Within r²SCAN+rVV10 with independent particles and G0W0's gap, where absorption reaches 1 per μm, β-GaS (space group P63/mmc) (on the r2SCAN+rVV10 structure) (remark: by direct transitions alone, 0.50 eV above the indirect gap) is found to have a calculated optical gap of 3.27 eV. Measurements on GaS (P63/mmc) find a band gap of 2.52 eV (layered hexagonal, photoconductivity spectroscopy).
Within r²SCAN with independent particles and HSE06's gap, where absorption reaches 1 per μm, skutterudite IrSb$_{3}$ (r²SCAN-relaxed geometry) is found to have a calculated optical gap of 0.78 eV.